r2SCAN+rVV10 gives CdInSbS (R3m) an elastic constant C11 of 82.1 GPa, an elastic constant C12 of 35.9 GPa, an elastic constant C13 of 32.1 GPa, an elastic constant C33 of 86.6 GPa, an elastic constant C44 of 15.9 GPa and an elastic constant C14 of -7.6 GPa.

r²SCAN gives orthorhombic ZrMnSi₂ (Pbam, #55) an elastic constant C44 of 101 GPa, an elastic constant C55 of 117 GPa and an elastic constant C66 of 102 GPa.

r2SCAN+rVV10 predicts that tetragonal ZrP₂S₈ (P4̄n2, #118) has an elastic constant C11 of 46.9 GPa, an elastic constant C12 of 17.9 GPa, an elastic constant C13 of 8.5 GPa, an elastic constant C33 of 18.7 GPa, an elastic constant C44 of 2.7 GPa and an elastic constant C66 of 11.8 GPa.

r2SCAN+rVV10 gives monoclinic Sr₆BiSb₂As (P2₁/c, #14) an elastic constant C46 of -2.5 GPa.

r2SCAN+rVV10 predicts that KHC2O4 (P21/c) has an elastic constant C46 of 8.4 GPa.

r²SCAN predicts that BaMg2GaSi (I4mm) has an elastic constant C11 of 90.5 GPa, an elastic constant C12 of 27.3 GPa, an elastic constant C13 of 27.6 GPa, an elastic constant C33 of 81.0 GPa, an elastic constant C44 of 49.7 GPa and an elastic constant C66 of 37.6 GPa.

r²SCAN gives Y6PSe5 (C2/m) an elastic constant C11 of 136 GPa, an elastic constant C12 of 44.7 GPa, an elastic constant C13 of 59.8 GPa, an elastic constant C22 of 134 GPa, an elastic constant C23 of 62.1 GPa and an elastic constant C33 of 118 GPa.

r²SCAN gives monoclinic RbKPbO₃ (C2/c, #15) an elastic constant C44 of 11.3 GPa, an elastic constant C55 of 20.7 GPa, an elastic constant C66 of 7.9 GPa, an elastic constant C15 of -13.0 GPa, an elastic constant C25 of -7.2 GPa and an elastic constant C35 of -15.6 GPa.

r²SCAN gives CaSc2Pd4Ge4 (Immm) an elastic constant C44 of 58.0 GPa, an elastic constant C55 of 58.0 GPa and an elastic constant C66 of 70.1 GPa.

r2SCAN+rVV10 predicts that monoclinic K₃Ag₃Ta₂Se₈ (C2/c, #15) has an elastic constant C11 of 33.9 GPa, an elastic constant C12 of 10.4 GPa, an elastic constant C13 of 10.5 GPa, an elastic constant C22 of 56.2 GPa, an elastic constant C23 of 13.4 GPa and an elastic constant C33 of 29.5 GPa.

r²SCAN gives Sc6As5Te (C2/m) an elastic constant C11 of 163 GPa, an elastic constant C12 of 44.1 GPa, an elastic constant C13 of 55.4 GPa, an elastic constant C22 of 164 GPa, an elastic constant C23 of 55.4 GPa and an elastic constant C33 of 153 GPa.

r2SCAN+U+rVV10 gives triclinic Ge₂VF₈ (P1̄, #2) an elastic constant C45 of -3.9 GPa, an elastic constant C46 of 1.6 GPa and an elastic constant C56 of -2.7 GPa.

r2SCAN+rVV10 and r2SCAN predicts that tetragonal Ba₄SnTe₅ (I4, #79) has an elastic constant C16 of -12.6 GPa.

r²SCAN predicts that tetragonal Nb₄Fe₄Si₇ (I4/mmm, #139) has an elastic constant C11 of 371 GPa, an elastic constant C12 of 110 GPa, an elastic constant C13 of 92.8 GPa, an elastic constant C33 of 406 GPa, an elastic constant C44 of 115 GPa and an elastic constant C66 of 130 GPa.

r²SCAN gives monoclinic Sc₅TeSe₅ (C2/m, #12) an elastic constant C46 of -1.2 GPa.

r2SCAN+rVV10 gives triclinic C₄H₇N₅O (P1̄, #2) an elastic constant C44 of 12.4 GPa, an elastic constant C55 of 18.0 GPa, an elastic constant C66 of 18.9 GPa, an elastic constant C14 of 2.5 GPa, an elastic constant C15 of -10.6 GPa and an elastic constant C16 of -11.6 GPa.

r²SCAN predicts that tetragonal Sr₂CaBN₃ (P4/mmm, #123) has an elastic constant C11 of 152 GPa, an elastic constant C12 of 37.4 GPa, an elastic constant C13 of 50.9 GPa, an elastic constant C33 of 106 GPa, an elastic constant C44 of 11.6 GPa and an elastic constant C66 of 54.7 GPa.

r2SCAN+rVV10 predicts that monoclinic VTe₂ (vanadium ditelluride) (C2/m, #12) has an elastic constant C46 of -12.7 GPa.

r²SCAN predicts that Mg6Sb2PN (Fm-3m) has an elastic constant C11 of 141 GPa, an elastic constant C12 of 33.4 GPa and an elastic constant C44 of 41.3 GPa.

r2SCAN+rVV10 gives orthorhombic Au₂SnTe₃ (Imm2, #44) an elastic constant C11 of 82.8 GPa, an elastic constant C12 of 39.4 GPa, an elastic constant C13 of 53.3 GPa, an elastic constant C22 of 74.5 GPa, an elastic constant C23 of 45.0 GPa and an elastic constant C33 of 61.7 GPa.

r²SCAN gives monoclinic BaAg(SO₄)₂ (C2/m, #12) an elastic constant C44 of 29.9 GPa, an elastic constant C55 of 12.0 GPa, an elastic constant C66 of 6.4 GPa, an elastic constant C15 of 9.0 GPa, an elastic constant C25 of 0.3 GPa and an elastic constant C35 of -1.3 GPa.

r²SCAN predicts that tetragonal Y₃Pd₂Ag (P4/mmm, #123) has an elastic constant C11 of 130 GPa, an elastic constant C12 of 69.2 GPa, an elastic constant C13 of 63.1 GPa, an elastic constant C33 of 133 GPa, an elastic constant C44 of 30.2 GPa and an elastic constant C66 of 31.6 GPa.

r²SCAN gives NiAs-type aluminum arsenide an elastic constant C11 of 160 GPa, an elastic constant C12 of 63.9 GPa, an elastic constant C13 of 51.3 GPa, an elastic constant C33 of 187 GPa and an elastic constant C44 of 30.3 GPa.

As measured, GaN (F-43m) has a C11 of 285 GPa (4.7 K, picosecond acoustics). As measured, GaN (F-43m) has a C12 of 149 GPa (film, 515 nm, 295 K, surface Brillouin scattering) and a C44 of 157.7 GPa (film, 515 nm, 295 K, surface Brillouin scattering). r²SCAN gives zinc-blende gallium nitride (F4̄3m, #216) an elastic constant C11 of 284 GPa, an elastic constant C12 of 153 GPa and an elastic constant C44 of 161 GPa.